We ran hybrid DFT (HSE06) on cubic BaPbO₃ [Pm3̄m] and found that its theoretical band gap is 0.00 eV.
When BaLa₂S₄ [Pnma] is calculated with hybrid DFT (HSE06), the theoretical band gap is 2.76 eV.
When KAuBr₂ [I4/mcm] is calculated with hybrid DFT (HSE06), the theoretical band gap is 3.46 eV.
When ferroselite (FeSe₂) is calculated with hybrid DFT (HSE06), the theoretical band gap is 1.50 eV. In experiments on FeSe2 (Pnnm), the band gap is 1.0 eV (orthorhombic).
We ran hybrid DFT (HSE06) on cubic K₂PdBr₆ and found that its theoretical band gap is 1.19 eV.
When RbAlF₄ [P6̄2m] is calculated with hybrid DFT (HSE06), the theoretical band gap is 9.44 eV.
When RbSrLaI₆ [P312] is calculated with hybrid DFT (HSE06), the theoretical band gap is 4.47 eV.
We ran r²SCAN+rVV10 on KN3 [Pa-3] and found that its theoretical band gap is 5.30 eV.
We ran optB88-vdW on cubic HgTe [F4̄3m] and found that its theoretical band gap is 0.00 eV. Measurements on it find a band gap of 0 eV (a semimetal, at an unstated temperature).
We ran DFT (r2SCAN) on PaRu2In [Fm-3m] and found that its theoretical band gap is 0.00 eV.
When SnGeSi₂O₈ [P1] is calculated with DFT (r2SCAN), the theoretical band gap is 4.04 eV.
When LaLuHg₂ [Fm3̄m] is calculated with DFT (PBE), the theoretical band gap is 0.00 eV.
When Cs2NaYBr6 [Fm-3m] (on the lattice of Cs2NaYCl6) is calculated with DFT (r2SCAN), the theoretical band gap is 4.66 eV.
When α-GeTe (biaxially strained by +2.4% in the (0001) plane, cell otherwise fixed) is calculated with B3PW91, the theoretical band gap is 1.22 eV. In the lab, unstrained GeTe (R3m) shows an optical gap of 0.8 eV (crystalline, approximate absorption edge, probably Burstein-shifted above the true gap).
We ran hybrid DFT (HSE06) on CsSnN [F4̄3m] and found that its theoretical band gap is 1.35 eV.
When rhombohedral Al₄C₃ (+1% biaxial strain parallel to (0001)) is calculated with DFT (PBE), the theoretical band gap is 1.33 eV. Experimentally, unstrained Al4C3 (R-3m) has a band gap of 2.0 eV (approximate value).
We ran DFT (PBE) on BaPbTi₂O₆ [Amm2] and found that its theoretical band gap is 1.80 eV.
When Cu3PS4 [I-42m] is calculated with HSEsol, the theoretical band gap is 2.34 eV.
When K₂NaCu₃P₂ [R3m] is calculated with DD-r²SCANH with spin-orbit coupling, the theoretical band gap is 1.77 eV.
We ran B3PW91 on rocksalt PbSe (under 4 GPa pressure) and found that its theoretical band gap is 0.88 eV. In the lab, PbSe (cubic, Fm-3m) at ambient pressure shows a band gap of 0.27 eV (300 K).
We ran DFT (r2SCAN) on KCrSe [P4/nmm] and found that its theoretical band gap is 0.00 eV.
We ran GW (G0W0@HSE06) on HgSc₂Se₄ [Fd3̄m] (start: HSE06) and found that its theoretical band gap is 1.07 eV.
We ran TPSS on AlBAs2 [P-4m2] (+1% uniaxial strain along [100], other dimensions held) and found that its theoretical band gap is 0.62 eV.
When hexagonal close-packed Ca (starting from the Cmcm structure) is calculated with DFT (LDA), the theoretical band gap is 0.00 eV. Experiment gives Ca (Fm-3m) a band gap of 0 eV (a metal, no gap).